DFT results

Calculations on Ag2CdO4 (C2/c) with PBEsol (remark: doubtful: it relaxed to a cell whose proportions differ from the given one's by over 8%) yield a computed widest gap near the Fermi level of 0.883 eV and a computed gap between filled and empty levels of 0.883 eV. With r2SCAN, we obtain for B19 VPt (Pmma) a lattice constant a of 4.379 Å, a lattice constant b of 2.680 Å, a lattice constant c of 4.777 Å, a density of 14.57 g/cm³, a mean distance to the nearest neighbour of 2.665 Å and a shortest distance between two atoms of 2.665 Å. Experiment gives it a = 4.42 Å (on the paper's own axes). With r2SCAN, we obtain for Bi3Ga5O12 (Ia-3d) (temp. 300 K) a median free path (heat carriers) of 18 nm, a median speed (heat carriers) of 2.7 km/s and a median lifetime (heat carriers) of 6.9 ps. With r2SCAN+rVV10, we obtain for AgCuCdSiTe4 (I-4) a volume of 29.2 Å³/atom. Calculations on Ba2GaSbO6 (Fm-3m) with r2SCAN yield a bulk modulus of 159 GPa. Calculations on LiNbOsGe (F-43m) with r2SCAN (remark: without LO-TO splitting) yield a highest zone-center phonon frequency of 422 cm-1. Calculations on CrGeTe3 (R-3) with r2SCAN+rVV10 yield a net magnetic moment of 0.60 μB/atom. Experimentally, it has a net moment of 0.6 μB/atom (roughly, at 2 K, by SQUID magnetometry, on a single crystal). With r2SCAN+rVV10, we obtain for C12H10O16Tb2 (P-1) (remark: 4f levels left out) a computed least direct gap slope with log volume of 0.16 eV and a hydrostatic bulk modulus of 36.9 GPa. With r2SCAN, we obtain for La3ScAl8 (R3m) a unscreened plasma energy of free electrons of 2.85 eV, a least unscreened plasma energy over polarisations of 2.71 eV, a lowest plasmon of 13.43 eV, a plasmonic quality −ε1/ε2 at 633 nm of 0.07, a sunlight absorbed by an opaque piece of 37 % and a daylight through a 10 nm film of 16 %. With r2SCAN, we obtain for a random alloy of Ni0.25Zn0.75Pt (P4/mmm) a volume of 13.9 Å³/atom. Calculations on BaVF4 (Cmcm) with HSE06 yield a computed band gap of 3.55 eV. Calculations on the (111) surface plane of Ba6Sr2Pd (Fm-3m) (7.2-Å-thick slab) with PBEsol yield a surface energy of 0.29 J/m2. With HSE06, we obtain for TbMoB4 (Pbam) (remark: without spin-orbit coupling) a complexity factor of the holes in HSE06 of 3.4, a hole mass in HSE06, in the lightest direction of 0.26 mₑ, a hole mass in HSE06, in the heaviest direction of 1.78 mₑ, a least vertical distance from the holes' band to the next, near its edge, in HSE06 of 0.00 eV, an assured complexity factor of the holes in HSE06 of 3.4 and an assured density-of-states mass of the holes in HSE06 of 1.10 mₑ. With r2SCAN, we obtain for Ca2Pt4ZnAl3 (P-4m2) a unscreened plasma energy of free electrons of 4.11 eV, a least unscreened plasma energy over polarisations of 3.77 eV, a lowest plasmon of 13.77 eV, a plasmonic quality −ε1/ε2 at 633 nm of 0.72, a sunlight absorbed by an opaque piece of 32 % and a daylight through a 10 nm film of 31 %. Calculations on a NiP/ZnTe(001) Schottky contact with r2SCAN yield an interface energy of 1.12 J/m². Calculations on FrNiVF6 (Imma) with HSE06 yield a computed least direct gap of 3.73 eV and a computed band gap with spin-orbit coupling of 3.71 eV.